Simulation summary

Formula; Space group; Case; Functional; Remark; Result; expt.
FeSiP3O11; R-3c; at 600 K; r2SCAN+U; -; "lattice thermal conductivity 2.3 W m⁻¹ K⁻¹; isotopically pure lattice thermal conductivity 2.3 W m⁻¹ K⁻¹; lattice thermal conductivity κ_L for 100 nm grains 2.1 W m⁻¹ K⁻¹; lattice thermal diffusivity α_L 0.81 mm²/s; isochoric volumetric heat capacity 2.83 MJ/(m³ K); anharmonic linewidth/frequency (heat-capacity-weighted, %) 3.6"; -
hexagonal Ca₃FeN₃; P6₃/m, hexagonal; at 300 K; r2SCAN meta-GGA; -; "κ_lat (a axis) 5.3 W m⁻¹ K⁻¹; κ_lat (b axis) 5.3 W m⁻¹ K⁻¹; lattice thermal conductivity κ_l in the c direction 8.2 W m⁻¹ K⁻¹"; -
Ba3Fe3TaSi2O14; P321; at 300 K; r2SCAN+U; -; "κ_lat (a axis) 1.6 W m⁻¹ K⁻¹; κ_lat (b axis) 1.6 W m⁻¹ K⁻¹; lattice thermal conductivity κ_l in the c direction 2.7 W m⁻¹ K⁻¹"; -
rhombohedral NaNdS₂; R-3m, rhombohedral; at 600 K; r2SCAN meta-GGA; -; "lattice thermal conductivity 1.6 W m⁻¹ K⁻¹; isotopically pure lattice thermal conductivity 1.6 W m⁻¹ K⁻¹; lattice thermal conductivity κ_L for 100 nm grains 1.3 W m⁻¹ K⁻¹; lattice thermal diffusivity α_L 0.95 mm²/s; isochoric volumetric heat capacity 1.67 MJ/(m³ K); anharmonic linewidth/frequency (heat-capacity-weighted, %) 6.8"; -
P; P-3m1; at 600 K; r2SCAN+rVV10; -; "lattice thermal conductivity 32 W m⁻¹ K⁻¹; isotopically pure lattice thermal conductivity 32 W m⁻¹ K⁻¹; lattice thermal conductivity κ_L for 100 nm grains 19 W m⁻¹ K⁻¹; lattice thermal diffusivity α_L 17 mm²/s; isochoric volumetric heat capacity 1.83 MJ/(m³ K); anharmonic linewidth/frequency (heat-capacity-weighted, %) 0.93"; -
Cu3NbSe3S; R3m; at 600 K; r2SCAN meta-GGA; -; "lattice thermal conductivity 2.3 W m⁻¹ K⁻¹; isotopically pure lattice thermal conductivity 2.3 W m⁻¹ K⁻¹; lattice thermal conductivity κ_L for 100 nm grains 1.6 W m⁻¹ K⁻¹; lattice thermal diffusivity α_L 1.2 mm²/s; isochoric volumetric heat capacity 1.84 MJ/(m³ K); anharmonic linewidth/frequency (heat-capacity-weighted, %) 5.3"; -
orthorhombic UMoO₅; Pcca, orthorhombic; at 600 K; r2SCAN+U; -; "κ_lat (a axis) 3.6 W m⁻¹ K⁻¹; κ_lat (b axis) 4.9 W m⁻¹ K⁻¹; lattice thermal conductivity κ_l in the c direction 2.7 W m⁻¹ K⁻¹"; -
AgHf2TeO8; Cmmm; at 600 K; r2SCAN meta-GGA; -; "lattice thermal conductivity 6.3 W m⁻¹ K⁻¹; isotopically pure lattice thermal conductivity 6.3 W m⁻¹ K⁻¹; lattice thermal conductivity κ_L for 100 nm grains 5.0 W m⁻¹ K⁻¹; lattice thermal diffusivity α_L 2.0 mm²/s; isochoric volumetric heat capacity 3.11 MJ/(m³ K); anharmonic linewidth/frequency (heat-capacity-weighted, %) 3.3"; -
Sr2NI; R-3m; at 300 K; r2SCAN+rVV10; -; "lattice thermal conductivity 3.4 W m⁻¹ K⁻¹; isotopically pure lattice thermal conductivity 3.4 W m⁻¹ K⁻¹; lattice thermal conductivity κ_L for 100 nm grains 2.7 W m⁻¹ K⁻¹; lattice thermal diffusivity α_L 2.3 mm²/s; isochoric volumetric heat capacity 1.47 MJ/(m³ K); anharmonic linewidth/frequency (heat-capacity-weighted, %) 3.6"; -
monoclinic ScPSe₄; C2/m, monoclinic; at 600 K; r2SCAN+rVV10; -; "lattice thermal conductivity 0.92 W m⁻¹ K⁻¹; isotopically pure lattice thermal conductivity 0.93 W m⁻¹ K⁻¹; lattice thermal conductivity κ_L for 100 nm grains 0.81 W m⁻¹ K⁻¹; lattice thermal diffusivity α_L 0.59 mm²/s; isochoric volumetric heat capacity 1.57 MJ/(m³ K); anharmonic linewidth/frequency (heat-capacity-weighted, %) 3.8"; -
monoclinic aluminium tantalate (AlTaO₄); P2₁/c, monoclinic; at 300 K; r2SCAN meta-GGA; -; "lattice thermal conductivity 9.3 W m⁻¹ K⁻¹; isotopically pure lattice thermal conductivity 9.3 W m⁻¹ K⁻¹; lattice thermal conductivity κ_L for 100 nm grains 7.0 W m⁻¹ K⁻¹; lattice thermal diffusivity α_L 3.3 mm²/s; isochoric volumetric heat capacity 2.85 MJ/(m³ K); anharmonic linewidth/frequency (heat-capacity-weighted, %) 2.6"; AlTaO4 (C2/m): thermal conductivity = 3.9 W/(m K) (polycrystal, 94.5% dense, 298 K, laser flash with DSC heat capacity)
ZrTeSeS; P21/m; at 600 K; r2SCAN+rVV10; -; "κ_lat (a axis) 2.3 W m⁻¹ K⁻¹; κ_lat (b axis) 3.4 W m⁻¹ K⁻¹; lattice thermal conductivity κ_l in the c direction 0.70 W m⁻¹ K⁻¹"; -
trigonal Ho₂O₂Se; P-3m1, trigonal; at 600 K; r2SCAN meta-GGA; -; "lattice thermal conductivity 7.1 W m⁻¹ K⁻¹; isotopically pure lattice thermal conductivity 7.2 W m⁻¹ K⁻¹; lattice thermal conductivity κ_L for 100 nm grains 5.3 W m⁻¹ K⁻¹; lattice thermal diffusivity α_L 3.0 mm²/s; isochoric volumetric heat capacity 2.35 MJ/(m³ K); anharmonic linewidth/frequency (heat-capacity-weighted, %) 2.4"; -
In2Se3; Cc; at 300 K; r2SCAN+rVV10; -; "κ_lat (a axis) 2.5 W m⁻¹ K⁻¹; κ_lat (b axis) 1.7 W m⁻¹ K⁻¹; lattice thermal conductivity κ_l in the c direction 2.5 W m⁻¹ K⁻¹"; "In2Se3 (α1, hexagonal): thermal conductivity = 1.05 W/(m K) (300 K, lattice part); In2Se3 (β, R-3m): thermal conductivity = 4 W/(m K) (in the basal plane, 5 nm thick layer, micro-Raman with FEA)"
cubic magnesium telluride (MgTe); F-43m, cubic; at 300 K; r2SCAN+rVV10; -; "lattice thermal conductivity 15 W m⁻¹ K⁻¹; isotopically pure lattice thermal conductivity 16 W m⁻¹ K⁻¹; lattice thermal conductivity κ_L for 100 nm grains 6.4 W m⁻¹ K⁻¹; lattice thermal diffusivity α_L 13 mm²/s; isochoric volumetric heat capacity 1.16 MJ/(m³ K); anharmonic linewidth/frequency (heat-capacity-weighted, %) 0.83"; -
rhombohedral SrLa₂ZrO₆; R3, rhombohedral; at 600 K; r2SCAN meta-GGA; -; "κ_lat (a axis) 2.7 W m⁻¹ K⁻¹; κ_lat (b axis) 2.7 W m⁻¹ K⁻¹; lattice thermal conductivity κ_l in the c direction 2.0 W m⁻¹ K⁻¹"; -
trigonal Ba₂Zn₂O₂TeSe; P3m1, trigonal; at 300 K; r2SCAN meta-GGA; -; "lattice thermal conductivity 2.8 W m⁻¹ K⁻¹; isotopically pure lattice thermal conductivity 2.9 W m⁻¹ K⁻¹; lattice thermal conductivity κ_L for 100 nm grains 2.1 W m⁻¹ K⁻¹; lattice thermal diffusivity α_L 1.8 mm²/s; isochoric volumetric heat capacity 1.56 MJ/(m³ K); anharmonic linewidth/frequency (heat-capacity-weighted, %) 2.4"; -
rhombohedral SrHgO₂; R-3m, rhombohedral; at 300 K; r2SCAN meta-GGA; -; "κ_lat (a axis) 10 W m⁻¹ K⁻¹; κ_lat (b axis) 10 W m⁻¹ K⁻¹; lattice thermal conductivity κ_l in the c direction 18 W m⁻¹ K⁻¹"; -
BaSrMgAsP; Cmc21; at 600 K; r2SCAN+rVV10; -; "κ_lat (a axis) 2.1 W m⁻¹ K⁻¹; κ_lat (b axis) 1.1 W m⁻¹ K⁻¹; lattice thermal conductivity κ_l in the c direction 1.3 W m⁻¹ K⁻¹"; -
O3-NaScO2; R-3m; at 600 K; r2SCAN meta-GGA; -; "lattice thermal conductivity 5.8 W m⁻¹ K⁻¹; isotopically pure lattice thermal conductivity 5.8 W m⁻¹ K⁻¹; lattice thermal conductivity κ_L for 100 nm grains 4.9 W m⁻¹ K⁻¹; lattice thermal diffusivity α_L 1.7 mm²/s; isochoric volumetric heat capacity 3.35 MJ/(m³ K); anharmonic linewidth/frequency (heat-capacity-weighted, %) 4.0"; -
tetragonal PtAlCrO₆; P4₂nm, tetragonal; at 600 K; r2SCAN meta-GGA; "metallic, and in good metals electrons carry most of the heat; the lattice part leaves out scattering by electrons, so may be too high"; "κ_lat (a axis) 12 W m⁻¹ K⁻¹; κ_lat (b axis) 12 W m⁻¹ K⁻¹; lattice thermal conductivity κ_l in the c direction 15 W m⁻¹ K⁻¹"; -
monoclinic InGeS₃; C2/m, monoclinic; at 300 K; r2SCAN+rVV10; -; "κ_lat (a axis) 1.1 W m⁻¹ K⁻¹; κ_lat (b axis) 5.8 W m⁻¹ K⁻¹; lattice thermal conductivity κ_l in the c direction 0.88 W m⁻¹ K⁻¹"; -
tetragonal AgIn₃As₂S₂; P-4m2, tetragonal; at 300 K; r2SCAN+rVV10; -; "lattice thermal conductivity 1.7 W m⁻¹ K⁻¹; isotopically pure lattice thermal conductivity 1.7 W m⁻¹ K⁻¹; lattice thermal conductivity κ_L for 100 nm grains 1.4 W m⁻¹ K⁻¹; lattice thermal diffusivity α_L 1.2 mm²/s; isochoric volumetric heat capacity 1.49 MJ/(m³ K); anharmonic linewidth/frequency (heat-capacity-weighted, %) 2.7"; -
triclinic Mn₂VS₄; P-1, triclinic; at 600 K; r2SCAN meta-GGA; "metallic, and in good metals electrons carry most of the heat; the lattice part leaves out scattering by electrons, so may be too high"; "κ_lat (a axis) 3.1 W m⁻¹ K⁻¹; κ_lat (b axis) 3.3 W m⁻¹ K⁻¹; lattice thermal conductivity κ_l in the c direction 3.5 W m⁻¹ K⁻¹"; -